Task: estimate the HSE06 + spin-orbit coupling result for free carriers (electrons) in Li2Ta4O11 (R-3c).
Answer: thermopower at 900 K for a doping level of 1e+18 cm⁻³ -740 μV/K, thermopower at 900 K for a doping level of 1e+19 cm⁻³ -541 μV/K, thermopower at 900 K for a doping level of 1e+20 cm⁻³ -343 μV/K and thermopower at 900 K for a doping level of 1e+21 cm⁻³ -144 μV/K

Q: What does GAM give for CdHg2ZnTeS3 (Amm2) (+6.75% shear strain between [010] and [001])?
A: The minimum optical phonon frequency ω_min at the Γ point (imaginary modes negative) is 21.29 cm-1.

Experiment gives HgS (P3221) a volume of 23.55 Å³/atom (diffraction).
Q: What does optPBE-vdW give for cinnabar (HgS) (P3221)?
A: The volume is 26.4 Å³/atom.

Q: What does r2SCAN+SOC give for Nb2Ru2CN (Imm2)?
A: The electronic density of states near the Fermi level (within about 0.2 eV) is 0.741 states/eV per atom.

Task: estimate the r2SCAN result for GdMoN3 (C2/c) (at 600 K).
Answer: lattice thermal conductivity 2.6 W/m·K, lattice contribution to thermal conductivity in the isotopically pure limit 2.6 W/m·K, lattice thermal conductivity κ_L for 100 nm grains 2.1 W/m·K, phonon thermal diffusivity D_ph 1.0 mm²/s, volumetric heat capacity at constant volume 2.51 MJ/(m³ K) and heat-capacity-weighted anharmonic linewidth (% of frequency) 4.1

Task: estimate the r2SCAN result for Nb3AsP6O24 (R3).
Answer: mean Nb Bader volume 8.9 Å3, mean As Bader volume 11.1 Å3, mean P Bader volume 2.8 Å3 and mean O Bader volume 16.4 Å3

Task: estimate the HSE06, with r2SCAN's spin-orbit correction result for Cs2CaH4 (I4/mmm) (wavelength: 248, thickness: 2000, diameter: 50, bias: 3, gap: HSE06, bands: semilocal).
Answer: computed absorber energy bandgap (E_g) in the photodiode 4.08 eV

Task: estimate the r2SCAN result for the (111) surface of Sm5Ir3 (P4/ncc).
Answer: work function φ 2.76 eV